Calculated properties

TiRuSi [P-62m] by DFT (r2SCAN) => volume per atom 14 Å3/atom; vs measured: TiRuSi (Ima2): volume = 14.16 Å³/atom (diffraction)
Co2NiCu2 [R-3m] by EAM (force field) => volume per atom 11 Å3/atom
HfAg3 [P4/nmm] by DFT (r2SCAN) => volume per atom 19 Å3/atom
GdAgTe2 [P-421m] by r2SCAN+rVV10 => volume per atom 30 Å3/atom
CdHg3ZnTe5 [R3m] by AM05 => volume per atom 34 Å3/atom
InAlZn2 [P4/mmm] by optB88-vdW => volume per atom 19 Å3/atom
Ba4PtAu [C2/m] by DFT (PBEsol) => volume per atom 45 Å3/atom
Co2N [Pnnm] by DFT (r2SCAN) => volume per atom 9 Å3/atom; vs measured: volume = 9.52 Å³/atom (diffraction)
Zr3RuCd2 [P4/mmm] by r2SCAN+D3(BJ) => volume per atom 20 Å3/atom
Cu2ZnIn2Se5 [Cm] by DFT (r2SCAN) => volume per atom 24 Å3/atom
TiMn2Pt9 [P4/mmm] by DFT (r2SCAN) => volume per atom 15 Å3/atom
PtSi2 [Fm-3m] by SCAN => volume per atom 16 Å3/atom
SrPb3Te4 [Cmmm] by DFT (r2SCAN) => volume per atom 36 Å3/atom
PbCd2ZnSe4 [Cm] by hybrid DFT (HSE06) => volume per atom 30 Å3/atom
DyGaO3 [R3m] by DFT (r2SCAN) => volume per atom 12 Å3/atom
CuGa2AsS2 [I-4m2] by DFT (PBEsol) => volume per atom 20 Å3/atom
Ba2NbVO6 [I4/mmm] by r2SCAN+U => volume per atom 13 Å3/atom
Sc4NiCu [F-43m] by DFT (r2SCAN) => volume per atom 19 Å3/atom
NaMoO3 [Pm-3m] by DFT (r2SCAN) => volume per atom 12 Å3/atom
WO3 [P21/c] by r2SCAN+SOC => volume per atom 13 Å3/atom; vs measured: WO3 (P4/nmm): volume = 13.83 Å³/atom (diffraction)
Ni3Pt4 [I4/mmm] by DFT (r2SCAN) => volume per atom 13 Å3/atom
Al3NP2 [Imm2], at 5 GPa by DFT (PBEsol) => volume per atom 16 Å3/atom
Pr2Sn2O7 pyrochlore by hybrid DFT (HSE06) => volume per atom 14 Å3/atom
Ga3NAs2 [P3m1] by DFT (r2SCAN) => volume per atom 19 Å3/atom
MoIr2 [Pnma] by DFT (r2SCAN) => volume per atom 15 Å3/atom
La3AlO [Pm-3m] by r2SCAN+rVV10 => volume per atom 25 Å3/atom
Sr7Sn(BO3)6 [R-3] by hybrid DFT (HSE06) => volume per atom 13 Å3/atom
NaCaIrH6 [F-43m] by MACE-MPA-0 (machine-learned potential) => volume per atom 11 Å3/atom
Cd2InAsS2 [Cmc21] by hybrid DFT (HSE06) => volume per atom 27 Å3/atom
VCoP [Pnma] by r2SCAN+rVV10 => volume per atom 11 Å3/atom
C30H22N4O8 [P-1] by r2SCAN+rVV10 => volume per atom 9 Å3/atom
In5Al [C2/m] by DFT (PBEsol) => volume per atom 24 Å3/atom